crystal, symmetry, system, theory, remark, result, expt.
ordered SnS₀.₂₅Se₁.₇₅, -, "bismuth on the selenium site (BiSe) (site 7 of 7) in a sheet, 1 out of 21", SCAN+rVV10, -, theoretical max. energy gap near EF 0.254 eV; theoretical E_LUMO − E_HOMO 0.000 eV, -
monoclinic GaSc₆N₇, C2/m, "carbon on the nitrogen site (CN) (site 4 of 4), 1 out of 21", HSE, -, theoretical max. energy gap near EF 0.871 eV; theoretical E_LUMO − E_HOMO 0.000 eV, -
rhombohedral FeRuCrGe, R3m, "neutral vacant ruthenium site (VRu), 32 atoms/cell", TM, "doubtful: the moment doesn't fit the electron count, so bands are partly filled on this k-mesh", theoretical max. energy gap near EF 0.204 eV; theoretical E_LUMO − E_HOMO 0.000 eV, -
orthorhombic CaZrO3, Pnma, "Cd substituting for Zr, 1 in 8", LC-ωPBE, doubtful, theoretical max. energy gap near EF 5.319 eV, -
wurtzite-derived beryllium silicon nitride, -, "cobalt on the beryllium site (CoBe), 1 out of 8", GW (G0W0 from r²SCAN), -, theoretical max. energy gap near EF 3.662 eV; theoretical E_LUMO − E_HOMO 3.662 eV, -
hexagonal GaInO₃, P6₃/mmc, "molybdenum on the indium site (MoIn), 1 out of 6", PBEsol+U, -, theoretical max. energy gap near EF 0.815 eV; theoretical E_LUMO − E_HOMO 0.125 eV, "undoped GaInO3 (β-Ga2O3 type, C2/m): band gap 3.3 eV (approximate)"
orthorhombic SnNa₂Br₄, Cmmm, "lead on the tin site (PbSn), 1 out of 4", HSE, -, theoretical max. energy gap near EF 3.404 eV; theoretical E_LUMO − E_HOMO 3.404 eV, -
SnGe5SeTe5, P1, "Au substituting for Ge (site 4 of 5), 1 in 10", GGA-PBEsol, -, theoretical max. energy gap near EF 0.310 eV; theoretical E_LUMO − E_HOMO 0.000 eV, -
monoclinic BiCaO₃, C2/c, "neutral vacant oxygen site (VO) (site 2 of 3), 40 atoms/cell", LDA, -, theoretical max. energy gap near EF 0.800 eV; theoretical E_LUMO − E_HOMO 0.800 eV, -
triclinic NbSe₂IBr, P1̄, "tellurium on the iodine site (TeI), 1 out of 6", HSE06+D3(BJ), doubtful, theoretical max. energy gap near EF 0.781 eV, -
orthorhombic ordered Mg₀.₂₅Hg₀.₇₅Te, Pmn2₁, "neutral vacant tellurium site (VTe) (site 3 of 3), 32 atoms/cell", r²SCAN0, -, theoretical max. energy gap near EF 2.085 eV; theoretical E_LUMO − E_HOMO 2.085 eV, -
monoclinic GaZnCuSe₃, Cm, -, evGW@r²SCAN, -, theoretical max. energy gap near EF 0.779 eV; theoretical E_LUMO − E_HOMO 0.779 eV, -
orthorhombic ordered MgS₀.₂₅Te₀.₇₅, Pmn2₁, -, DSH, -, theoretical max. energy gap near EF 3.932 eV; theoretical E_LUMO − E_HOMO 3.932 eV, -
β-beryllium oxide, -, "selenium on the beryllium site (SeBe), 3.12% Se substitution", DSH, -, theoretical max. energy gap near EF 5.314 eV; theoretical E_LUMO − E_HOMO 5.314 eV, undoped BeO (P63mc): band gap 10.6 eV
β-lutetium pyrosilicate, -, "gold on the silicon site (AuSi), 1 out of 6", OFR2, -, theoretical max. energy gap near EF 2.071 eV; theoretical E_LUMO − E_HOMO 0.531 eV, "undoped Lu2Si2O7 (C2/m): optical gap 7.15 eV (10 K, exciton peak in synchrotron VUV luminescence excitation)"
monoclinic NbTiLaO₆, C2, "nitrogen on the oxygen site (NO) (site 2 of 6), 1 out of 24", HSE, -, theoretical max. energy gap near EF 2.352 eV; theoretical E_LUMO − E_HOMO 1.988 eV; net spin magnetization integrated over the cell 1 Bohr magnetons; largest local magnetic moment (spin contribution) 0.667 Bohr magnetons, -
orthorhombic BiAuNa₂, Cmcm, "antimony on the bismuth site (SbBi), 1 out of 8", HSE, -, theoretical max. energy gap near EF 0.649 eV; theoretical E_LUMO − E_HOMO 0.649 eV, -
MgZnO2, I-42d, "Li substituting for Zn, under +0.75% of biaxial strain in the (001) plane, 12.5% Li", r²SCANh, "doubtful: the moment doesn't fit the electron count, so bands are partly filled on this k-mesh", theoretical max. energy gap near EF 3.368 eV; theoretical E_LUMO − E_HOMO 0.000 eV; net spin magnetization integrated over the cell 0.737 Bohr magnetons; largest local magnetic moment (spin contribution) 0.106 Bohr magnetons, "Mg0.5Zn0.5O (alloy): band gap 4.5 eV (film, metastable solid solution)"
orthorhombic SrSb₂Se₄, Fdd2, "phosphorus on the selenium site (PSe) (4-fold site), 1 out of 16", r²SCAN+D3(BJ), -, theoretical max. energy gap near EF 1.157 eV; theoretical E_LUMO − E_HOMO 0.000 eV, -
tetragonal WO3, P4/ncc, -, optPBE-vdW, -, theoretical max. energy gap near EF 1.122 eV; theoretical E_LUMO − E_HOMO 1.122 eV, WO3 (P21/c): band gap 2.76 eV
trirutile VTa₂O₆, -, "bismuth on the tantalum site (Bi_Ta), 1 out of 8", r²SCAN, not the ground state, theoretical max. energy gap near EF 0.478 eV; theoretical E_LUMO − E_HOMO 0.000 eV, -
tetragonal AlNaSe₂, I4̄2d, -, M11, -, theoretical max. energy gap near EF 8.228 eV; theoretical E_LUMO − E_HOMO 8.228 eV, -
stannite copper cadmium germanium selenide, I4̄2m, -, GGA-PBEsol, -, theoretical max. energy gap near EF 0.208 eV; theoretical E_LUMO − E_HOMO 0.023 eV, "band gap 1.29 eV (α, stannite type)"
WMoSe3Te, Pmm2, "As substituting for Se (site 2 of 3), 1 in 12", r²SCAN+D3(BJ), -, theoretical max. energy gap near EF 0.662 eV; theoretical E_LUMO − E_HOMO 0.000 eV, -